hexagonal LiBaP [P-6m2, #187] was studied in r²SCAN+rVV10 (remark: without LO-TO splitting), where its highest phonon wavenumber at q = 0 (without LO–TO splitting) equals 380 1/cm.
orthorhombic TaW2Ti [Pmmm, #47] was studied in DFT (PBEsol) (remark: without LO-TO splitting), where its highest phonon wavenumber at q = 0 (without LO–TO splitting) equals 283 1/cm.
Experimentally, CaO (Fm-3m) has a highest zone-centre phonon of 295 cm⁻¹ (infrared dielectric response). rock-salt CaO [Fm-3m] was studied in DFT (PBEsol) (remark: without LO-TO splitting), where its highest phonon wavenumber at q = 0 (without LO–TO splitting) equals 276 1/cm.
tetragonal Nb2S5 [I4/mmm, #139] was studied in DFT (PBE) (remark: without LO-TO splitting), where its highest phonon wavenumber at q = 0 (without LO–TO splitting) equals 492 1/cm.
Within DFT (PBEsol), trigonal CdZnSeTe [P3m1, #156] (remark: without LO-TO splitting) is found to have a highest phonon wavenumber at q = 0 (without LO–TO splitting) of 184 1/cm.
Within MACE-MPA-0 (machine-learned potential), hexagonal MoAl2 [P6/mmm, #191] (remark: without LO-TO splitting) is found to have a highest phonon wavenumber at q = 0 (without LO–TO splitting) of 376 1/cm.
Within r²SCAN+rVV10, monoclinic CaSnTe2 [Pm, #6] (remark: without LO-TO splitting) is found to have a highest phonon wavenumber at q = 0 (without LO–TO splitting) of 169 1/cm.
rock salt scandium phosphide was studied in DFT (PBEsol) (remark: without LO-TO splitting), where its highest phonon wavenumber at q = 0 (without LO–TO splitting) equals 322 1/cm.
rhombohedral BeZnSe2 [R3m, #160] (+1% biaxial strain in the (0001) plane) was studied in DFT (PBEsol) (remark: without LO-TO splitting), where its highest phonon wavenumber at q = 0 (without LO–TO splitting) equals 512 1/cm.
GaBAsSb [R3m] was studied in DFT-LDA (remark: without LO-TO splitting), where its highest phonon wavenumber at q = 0 (without LO–TO splitting) equals 619 1/cm.
Within r2SCAN meta-GGA, monoclinic LuGeF7 [P21, #4] (remark: without LO-TO splitting) is found to have a highest phonon wavenumber at q = 0 (without LO–TO splitting) of 685 1/cm.
CsCl-type cobalt aluminide was studied in r2SCAN meta-GGA (remark: without LO-TO splitting), where its highest phonon wavenumber at q = 0 (without LO–TO splitting) equals 348 1/cm.